DFT results

formula & symmetry & method & result & observed \\
\hline
TiAgAl & P6$_3$/mmc & SG4 & elastic constant C$_{33}$ 177.0 GPa; elastic constant C$_{44}$ 51.77 GPa; polycrystalline Poisson's ratio ν (Hill average) 0.286; polycrystalline longitudinal elastic wave velocity v$_l$ 5.693 km/s; transverse wave speed c$_T$ in a polycrystalline solid 3.114 km/s; θ$_D$^el 408.7 K & - \\
V2AlC MAX phase & P63/mmc & LAK & elastic constant C$_{33}$ 350 GPa; elastic constant C$_{44}$ 159 GPa; elastic constant C$_{66}$ 130 GPa & - \\
Tl & P6$_3$/mmc & PBEsol & elastic constant C$_{33}$ 59.2 GPa; elastic constant C$_{44}$ 9.0 GPa; elastic constant C$_{66}$ 4.0 GPa & C33 52.91 GPa (alpha, hcp, single crystal, 295 K, adiabatic), C44 7.26 GPa (single crystal, 300 K, ultrasonic pulse-echo), C66 2.7 GPa (hexagonal, single crystal, 298 K) \\
ZrSiS & P4/nmm & rVV10 & elastic constant C$_{33}$ 178 GPa; elastic constant C$_{44}$ 82.8 GPa; elastic constant C$_{66}$ 117 GPa & - \\
BaPt3Si2 & P6/mmm & PBEsol & elastic constant C$_{33}$ 253.9 GPa; elastic constant C$_{44}$ 68.31 GPa; isotropically averaged Drude plasma energy 5.595 eV; unscreened plasma energy in the basal plane 4.348 eV; unscreened plasma frequency along c 7.489 eV; ρ × λ (directional average) 11.47 10⁻¹⁶ Ω m² & - \\
Re$_2$WNi$_{12}$ & I4/m & PBEsol & elastic constant C$_{33}$ 372.9 GPa; elastic constant C$_{44}$ 174.1 GPa; max. Γ phonon freq. (computed cell) 301.4 cm^-1; E$_{mix}$ (ref. ReNi$_4$ and WNi$_4$, both I4/m) -2.421 meV/atom; polycrystalline Poisson's ratio ν (Hill average) 0.304; polycrystalline longitudinal elastic wave velocity v$_l$ 5.903 km/s & - \\
Ca$_4$GdO(BO$_3$)$_3$ & Cm & rVV10 & elastic constant C$_{33}$ 160 GPa; elastic constant C$_{44}$ 27.8 GPa; elastic constant C$_{66}$ 50.9 GPa & - \\
MgNi4Ga3 & R-3m & PBEsol & elastic constant C$_{33}$ 256.7 GPa; elastic constant C$_{44}$ 42.76 GPa; polycrystalline Poisson's ratio ν (Hill average) 0.341; polycrystalline longitudinal elastic wave velocity v$_l$ 5.273 km/s; transverse wave speed c$_T$ in a polycrystalline solid 2.592 km/s; θ$_D$^el 376.5 K & - \\
CaTi$_2$Pt$_2$ & I4/mmm & HSE06 & elastic constant C$_{33}$ 168.6 GPa; elastic constant C$_{44}$ 40.72 GPa; polycrystalline Poisson's ratio ν (Hill average) 0.338; polycrystalline longitudinal elastic wave velocity v$_l$ 4.599 km/s; transverse wave speed c$_T$ in a polycrystalline solid 2.277 km/s; θ$_D$^el 280.4 K & - \\
rock salt NaF & Fm$\bar{3}$m & LAK & elastic constant C$_{33}$ 144 GPa; elastic constant C$_{44}$ 26.9 GPa; elastic constant C$_{66}$ 26.9 GPa & C44 28.1 GPa (cubic, single crystal, 298 K) \\
ScF$_3$ & Pm$\bar{3}$m & PBE & elastic constant C$_{33}$ 232 GPa; elastic constant C$_{44}$ 18.7 GPa; elastic constant C$_{66}$ 18.7 GPa & - \\
α-Ca & - & PBE & elastic constant C$_{33}$ 22.3 GPa; elastic constant C$_{44}$ 13.1 GPa; elastic constant C$_{66}$ 13.1 GPa & C44 14 GPa (single crystal) \\
ZrTi3Mn2 & P4/mmm & r2SCAN & elastic constant C$_{33}$ 195.8 GPa; elastic constant C$_{44}$ 34.20 GPa; polycrystalline Poisson's ratio ν (Hill average) 0.343; polycrystalline longitudinal elastic wave velocity v$_l$ 5.759 km/s; transverse wave speed c$_T$ in a polycrystalline solid 2.817 km/s; θ$_D$^el 378.2 K & - \\
LaCoGa$_2$Bi & P4/mmm & r2SCAN & elastic constant C$_{33}$ 118.5 GPa; elastic constant C$_{44}$ 21.18 GPa; polycrystalline Poisson's ratio ν (Hill average) 0.316; polycrystalline longitudinal elastic wave velocity v$_l$ 3.749 km/s; transverse wave speed c$_T$ in a polycrystalline solid 1.944 km/s; θ$_D$^el 229.0 K & - \\